DFT results

Ba₃TaP₃O in Pnma, #62; r2SCAN+rVV10; hydrostatic bulk modulus 45.4 GPa
CaMnO₃ in Pnma, #62, start: r²SCAN; G0W0@r2SCAN; band gap by G0W0 from r2SCAN 2.26 eV; least direct gap within one spin by G0W0 from r2SCAN 2.28 eV; splitting of the conduction edge between the spins by G0W0 from r2SCAN 0.00 eV; splitting of the valence edge between the spins by G0W0 from r2SCAN 0.00 eV; vs experiment: optical gap 1.55 eV (at room temperature, from the onset of optical conductivity)
K₂MoBr₆ in I4/m, #87; r2SCAN+U+rVV10; mean Bader charge (K) 0.87 e; mean Bader charge (Mo) 1.72 e; mean Bader charge (Br) -0.58 e
La2Ni4AuSb3 in P-4m2; r2SCAN; nearest neighbours (Ni–Sb) 2.50 Å; nearest neighbours (Ni–Au) 2.54 Å; nearest neighbours (La–Ni) 3.28 Å
LiBa₂RuO₆ in Fm3̄m, #225; PBEsol; bulk modulus 97 GPa
CoNi₁₂Sb₃ in P4/mmm, #123; r2SCAN; volume 12.1 Å³/atom
AgLi₂PS₄ in I4̄2m, #121, +2.25% shear strain between [100] and [001]; r2SCAN; energy relative to the unstrained cell 0.603 meV/atom; shear stress 0.430 GPa
(2 0 1̄)-oriented SrSn(PO₄)₂ surface in C2/c, #15, terminated by half a layer of Sr, with O beneath; r2SCAN; surface energy 0.92 J/m2
TlNiP₃O₉ in R3, #146; r2SCAN+U; nearest neighbours (P–O) 1.49 Å; nearest neighbours (Ni–O) 2.06 Å; nearest neighbours (Tl–O) 2.82 Å
La₅Ge₂Si in I4/mcm, #140; r2SCAN; elastic constant (C11) 96.7 GPa; elastic constant (C12) 39.2 GPa; elastic constant (C13) 35.7 GPa; elastic constant (C33) 65.4 GPa; elastic constant (C44) 28.5 GPa; elastic constant (C66) 28.9 GPa
C₁₀H₈Br₂CuN₂ in C2/c, #15; r2SCAN+rVV10 shifted to the HSE06 gap; refractive index at 589 nm (at 30° from c) 1.66; refractive index at 589 nm (along b) 2.04; refractive index at 589 nm (at 49° from a) 2.18
V₂CoIr₂CuAl₂ in P4̄m2, #115; r2SCAN; unscreened plasma energy of free electrons 1.99 eV; least unscreened plasma energy over polarisations 1.82 eV; lowest plasmon 19.36 eV; sunlight absorbed by an opaque piece 47 %; daylight through a 10 nm film 23 %; width of hyperbolic range 0.00 eV
ScNi₆Sn₆ in P6/mmm, #191; r2SCAN; energy of formation -0.24 eV/atom
MnWO₄ in P2/c, #13; HSE06; theoretical band gap 3.36 eV
C₁₂H₂₈N₂O₄Pd in P1̄, #2; r2SCAN+rVV10; energy above hull 95 meV/atom; cohesive energy 4.24 eV/atom; density 1.54 g/cm³
In3Ga2 in C2/c; r2SCAN; reflectance (450 nm) 83 %; reflectance (550 nm) 82 %; reflectance (633 nm) 83 %; reflectance (650 nm) 83 %
AcRuTlH₆ in P3m1, #156; r2SCAN; energy of formation -0.36 eV/atom
HoRh₆Ge₄ in P6̄m2, #187; r2SCAN; nearest neighbours (Rh–Ge) 2.45 Å; nearest neighbours (Ho–Ge) 3.09 Å
D022 TiAl₃ in I4/mmm, #139; r2SCAN; energy of the cheapest swap of two unlike atoms 2.07 eV
(0 1 0)-oriented SrCaYBiO₆ surface in P1̄, #2, O-terminated, with O and Ca beneath, from the bulk band edges; r2SCAN; surface electron affinity 3.80 eV
amorphous In₀.₉Si₀.₁O₁.₅₅; r2SCAN+rVV10 (remark: a learned potential made the glass); electronic dielectric constant 4.26; static dielectric constant 16.0
SrSn4Te5 in Immm; r2SCAN + spin-orbit coupling (remark: The undoped crystal's own electrons and holes change the coefficient by 10 μV/K or more up to 10¹⁸ per cm³ at 600 K and up to 10¹⁹ at 900 K, and the second set's often at heavier doping and lower temperature too. Those values hang on the gap, and on giving electrons and holes the same relaxation time. r2SCAN usually makes a gap too narrow. HSE06 gives these bands a gap of 0.48 eV); undoped Seebeck coefficient (a, 300 K) 231 μV/K; undoped Seebeck coefficient (a, 600 K) 138 μV/K; undoped Seebeck coefficient (a, 900 K) 72 μV/K; undoped Seebeck coefficient (b, 300 K) 29 μV/K; undoped Seebeck coefficient (b, 600 K) -22 μV/K; undoped Seebeck coefficient (b, 900 K) -32 μV/K
diamond cubic Si in Fd-3m; AM05; elastic constant C33 156 GPa; elastic constant C44 74.2 GPa; elastic constant C66 74.2 GPa; vs experiment: C33 165.7 GPa (single crystal, literature standard; sample axes, axes 1 and 2 not cube axes), C44 79.6 GPa (single crystal, 298 K, adiabatic)
CaSn₅Cl₁₂ in C2/m, #12, tin-119 Mössbauer spectra; r2SCAN+rVV10; mean isomer shift against CaSnO3 or SnO2 4.41 mm/s
Cu3Au-type NbIr₃, pair of Ir_Nb and Nb_Ir antisite defects, charge: 0; r2SCAN; energy to exchange two nearby atoms 3.74 eV
BaSr₃Co₂Pd₂N₂ in Fmmm, #69, -0.5% biaxial strain in the (010) plane; PBEsol; lowest optical phonon at the zone centre (negative if imaginary) -33.94 cm⁻¹
Ti3NSe in Cmcm; r2SCAN; interband ε2 (3 eV) 12; interband ε2 (5 eV) 7.4
Na6AtBr5 in C2/m; r2SCAN+rVV10; nearest neighbours (Na–Br) 2.87 Å; nearest neighbours (Na–At) 3.15 Å
Zn₂PtO₄ in Cmmm, #65; MACE-MPA-0 (machine-learned potential) (remark: without LO-TO splitting); top optical phonon 554 cm-1
SrGe₂O₅ in P1̄, #2; r2SCAN (remark: without LO-TO splitting); top optical phonon 850 cm-1
NaLiYCl₅ in C2/c, #15; r2SCAN+rVV10 shifted to the HSE06 gap; refractive index at 589 nm (along c) 1.67; refractive index at 589 nm (along b) 1.69; refractive index at 589 nm (perpendicular to the bc plane) 1.70
Pt3Sn4 in R-3m; r2SCAN; electron phonon coupling lambda 0.44; three lowest branches share of lambda 41 %; superconducting temperature 0.28 K; superconducting temperature anisotropic 0.33 K; superconducting temperature by McMillan's formula 0.34 K; superconducting temperature by Allen and Dynes formula 0.34 K